{"formula": "Be2TiSe4", "sg": "I-42m", "xc": "HSE06+D3", "volume [Å³ per atom]": 21}
{"formula": "Th2SnPo", "sg": "P63/mmc", "xc": "r²SCAN", "volume [Å³ per atom]": 34}
{"formula": "CoRuAl2", "sg": "P4/mmm", "case": "SL with (m, n) = (1, 1)", "xc": "GGA-PBEsol", "volume [Å³ per atom]": 12}
{"formula": "Sr2PdO3", "sg": "Immm", "xc": "GGA-PBE", "volume [Å³ per atom]": 15, "measured": "volume = 15.10 Å³/atom (diffraction)"}
{"formula": "Ca2CoNiSi6", "sg": "Amm2", "xc": "r²SCAN", "volume [Å³ per atom]": 16}
{"formula": "InN", "sg": "F-43m", "xc": "GGA-PBE", "volume [Å³ per atom]": 16, "measured": "InN (P63mc): volume = 15.39 Å³/atom (diffraction)"}
{"formula": "Ac2ThO4I2", "sg": "I4/mmm", "xc": "r²SCAN+rVV10", "volume [Å³ per atom]": 23}
{"formula": "WHg2P2S2", "sg": "P3m1", "xc": "r²SCAN+rVV10", "volume [Å³ per atom]": 21}
{"formula": "Li", "sg": "Fm-3m", "xc": "PET-OMAD-S (machine-learned potential)", "volume [Å³ per atom]": 20, "measured": "volume = 21.35 Å³/atom (diffraction)"}
{"formula": "BiH3F6", "sg": "R3", "xc": "HSE", "volume [Å³ per atom]": 13}
{"formula": "BeZn2S3", "sg": "P3m1", "xc": "GGA-PBEsol", "volume [Å³ per atom]": 18}
{"formula": "zinc-blende CdTe", "case": "-2% uniaxial deformation along [111]", "xc": "revTPSS", "volume [Å³ per atom]": 35, "measured": "unstrained CdTe (F-43m): volume = 34.01 Å³/atom (diffraction)"}
{"formula": "Ba2CaF6", "sg": "P-3", "xc": "r²SCAN+rVV10", "volume [Å³ per atom]": 16}
{"formula": "ordered Mg0.5Zn0.5O", "sg": "P3m1", "case": "under biaxial strain of +2% in the (0001) plane", "xc": "PET-OMat-S (machine-learned potential)", "volume [Å³ per atom]": 13}
{"formula": "beta-Li3Sb", "xc": "DFT-LDA", "volume [Å³ per atom]": 16, "measured": "volume = 17.75 Å³/atom (diffraction)"}
{"formula": "TaO2(OCN)", "sg": "Pc", "xc": "rev-vdW-DF2", "volume [Å³ per atom]": 15}